trigonal CeF6NaRb (space group P-31c, No. 163) by r²SCAN => formation energy -3.55 eV atom⁻¹
orthorhombic B4C8Mo3Nb4Ta5 (space group Amm2, No. 38) by r²SCAN => formation energy -0.67 eV atom⁻¹
C14H13BrCl2N2O2PtS (space group P-1) by r²SCAN+rVV10 => formation energy -0.17 eV atom⁻¹
rhombohedral BiCa3O6 (space group R-3, No. 148) by r²SCAN => formation energy -2.25 eV atom⁻¹
monoclinic GeN2O8Sr (space group C2/m, No. 12) by AM05 (remark: doubtful: it includes the strain energy of another functional's geometry) => formation energy -0.82 eV atom⁻¹
NaYbMnO3 (space group Cmcm) by r²SCAN+U => formation energy -2.35 eV atom⁻¹
tetragonal Au7Sn9Sr4 (space group P-4m2, No. 115) by r²SCAN => formation energy -0.54 eV atom⁻¹
tetragonal iron digermanide (space group I4/mcm, No. 140) by r²SCAN => formation energy 0.10 eV atom⁻¹
HfTi3Si4 (space group Pmmm) by rev-vdW-DF2 (remark: doubtful: it includes the strain energy of another functional's geometry) => formation energy -0.49 eV atom⁻¹
Cs2SnI6 (space group Fm-3m) by BLYP => formation energy -0.92 eV atom⁻¹
tetragonal CuSr (space group I4/mmm, No. 139) by HSE => formation energy 0.00 eV atom⁻¹
Mg5Zr2Sb4 (space group P-4m2) by GGA-PBEsol => formation energy -0.45 eV atom⁻¹
hexagonal FLaTe (space group P-6m2, No. 187) by r²SCAN => formation energy -3.09 eV atom⁻¹
rhombohedral CaF6Ir (space group R-3, No. 148) by r²SCAN => formation energy -2.64 eV atom⁻¹
D023 zirconium trialuminide by r²SCAN => formation energy -0.53 eV atom⁻¹ [lab value: formation enthalpy = -206.4 kJ/mol (D023 tetragonal (tI16), 298 K, solution calorimetry in liquid Al)]
tetragonal Ga12PdSm2 (space group P4/nbm, No. 125) by r²SCAN => formation energy -0.46 eV atom⁻¹
monoclinic GePt5 (space group C2/m, No. 12) by r²SCAN => formation energy -0.13 eV atom⁻¹
Ca3UO6 (space group P21/c) by r²SCAN => formation energy -3.40 eV atom⁻¹ [lab value: Ca3UO6 (phase not stated): formation enthalpy = -3305.4 kJ/mol (298.15 K, solution calorimetry)]
tetragonal cadmium indium selenide (space group P-42m, No. 111) by r²SCAN => formation energy -0.73 eV atom⁻¹
orthorhombic Hg3MgO4 (space group Cmmm, No. 65) by GGA-PBEsol => formation energy -0.81 eV atom⁻¹
monoclinic Al6As4PSb (space group Cm, No. 8) by LDA (remark: doubtful: it includes the strain energy of another functional's geometry) => formation energy -0.42 eV atom⁻¹
rhombohedral Cl2La2Sn (space group R-3m, No. 166) by PET-OMat-S+D3(BJ) (machine-learned potential) => formation energy -1.78 eV atom⁻¹
orthorhombic Al3GaN3P (space group Amm2, No. 38) by rev-vdW-DF2 (remark: doubtful: it includes the strain energy of another functional's geometry) => formation energy -0.90 eV atom⁻¹
monoclinic CeNaP2Se6 (space group P21/c, No. 14) by SCAN => formation energy -0.89 eV atom⁻¹
AgIO3 (space group Pca21) by HSE06+D3 => formation energy -0.22 eV atom⁻¹ [lab value: formation enthalpy = -171.1 kJ/mol, or -0.3547 eV/atom (298 K)]
ZrNb3FeN5 (space group Imm2) by GGA-PBEsol => formation energy -1.12 eV atom⁻¹
rhombohedral F4H3Na (space group R-3c, No. 167) by r²SCAN => formation energy -2.04 eV atom⁻¹
monoclinic MgO3Pd (space group C2/m, No. 12) by r²SCAN+rVV10 => formation energy -1.51 eV atom⁻¹
TiRuSi (space group Pnma) by PET-OMat-S (machine-learned potential) => formation energy -0.81 eV atom⁻¹
tetragonal GePd5Tl (space group P4/mmm, No. 123) by r²SCAN => formation energy -0.37 eV atom⁻¹
tetragonal BaCuFSe (space group P4/nmm, No. 129) by GGA-PBE => formation energy -2.03 eV atom⁻¹
orthorhombic CdCsDySe3 (space group Cmcm, No. 63) by B3LYP => formation energy -1.59 eV atom⁻¹